Calculated properties

CdZnSe2 (P-4m2), neutral Se vacancy by r2SCAN meta-GGA => change in net spin moment caused by a single vacancy 0.00 Bohr magnetons
BaTiTa2O8 (C2/m) by DFT (PBEsol) => formation enthalpy -2.92 eV per atom
W4Se6TeS (P1) by rev-vdW-DF2 => computed energy band gap 0.00 eV
Al0.625Ga0.375As0.125Sb0.875/In0.625Al0.375As0.6875Sb0.3125 on GaSb(001) by HSE06 with spin–orbit coupling => CBO (In0.625Al0.375As0.6875Sb0.3125 relative to Al0.625Ga0.375As0.125Sb0.875) -0.764 eV, VBO (Al0.625Ga0.375As0.125Sb0.875 relative to In0.625Al0.375As0.6875Sb0.3125) 0.173 eV, computed band gap E_g of Al0.625Ga0.375As0.125Sb0.875 1.325 eV, computed band gap E_g of In0.625Al0.375As0.6875Sb0.3125 0.734 eV
BaRhAs2 (barium rhodium arsenide) (Fmm2) by r2SCAN meta-GGA => CIELAB lightness L* 70, CIELAB a* -2, CIELAB b* (+ yellow, − blue) 3, chroma C* 4
La6SiSe2S3 (C2/m), (11-2)-oriented surface, top layer La6SiSe2S3, then La6SiSe2S3 by r2SCAN+rVV10 => outward relaxation of surface La atoms relative to the slab center -0.15 Å, outward relaxation of surface Se atoms relative to the slab center 0.11 Å, outward relaxation of surface S atoms relative to the slab center 0.04 Å, outward relaxation of surface Si atoms relative to the slab center 0.06 Å
Na2Ni2B12O21 (C2/c) by r2SCAN+U => average volume per atom 9.8 A^3/atom; vs expt.: volume = 9.78 Å³/atom (diffraction)
TbCuAs2 (terbium copper arsenide) (P4/nmm) by DFT (PBEsol) (remark: 4f moments left out) => magnetization M 0.00 μ_B/atom
Rb2SmYSe4 (rubidium samarium yttrium selenide) (P2/m) by r2SCAN+rVV10 => ⟨q_Bader⟩(Rb) 0.79 e, ⟨q_Bader⟩(Sm) 1.89 e, ⟨q_Bader⟩(Y) 1.98 e, ⟨q_Bader⟩(Se) -1.36 e
Ge/Si0.125Ge0.84375Sn0.03125 on a (001) Ge substrate by HSE06 with spin–orbit coupling => CBO (Si0.125Ge0.84375Sn0.03125 relative to Ge) 0.017 eV, VBO (Ge relative to Si0.125Ge0.84375Sn0.03125) 0.051 eV, computed band gap E_g of Ge 0.716 eV, computed band gap E_g of Si0.125Ge0.84375Sn0.03125 0.783 eV
Te2SO7 (Pmn2_1), CB electrons by r2SCAN with spin–orbit coupling => thermoelectric power (TEP) at room temperature with doping of 1e+18 per cubic centimetre -602 uV/K, thermoelectric power (TEP) at room temperature with doping of 1e+19 per cubic centimetre -405 uV/K, thermoelectric power (TEP) at room temperature with doping of 1e+20 per cubic centimetre -222 uV/K, thermoelectric power (TEP) at room temperature with doping of 1e+21 per cubic centimetre -89 uV/K
YAu2Si (yttrium gold silicide) (Cmcm) by r2SCAN meta-GGA => N_4d(E_F) of Y in states/(eV·Y atom) 0.49, N_5d(E_F) of Au in states/(eV·Au atom) 0.12, N_3p(E_F) of Si in states/(eV·Si atom) 0.48
CaO2 (calcium oxide) (I4/mmm), (001)-oriented surface, top layer O, then Ca by r2SCAN meta-GGA => computed surface bandgap E_g 3.63 eV
TiRuPtSn (Imm2) by DFT-LDA => computed energy band gap 0.00 eV
ZrTiBr4 (zirconium titanium bromide) (Cm) by r2SCAN+U+rVV10 => hole DOS effective mass 4.5 mₑ, valence band effective density of states N_v at room temperature 2.4e+20 cm^-3, energy separation to the next valence band of the same spin 0.53 eV
Sc-Ti-Ag compound ScTiAg (P4/nmm) by DFT (PBEsol) => average volume per atom 18.6 A^3/atom